First-principles data

BaMnV2O8 [C2/m] was studied in r2SCAN+U, where its volume per atom equals 15 Å^3/atom.
C7H7BrO2 [P21] was studied in r2SCAN+rVV10, where its volume per atom equals 10 Å^3/atom. As measured, it has a volume of 10.61 Å³/atom (100 K, diffraction).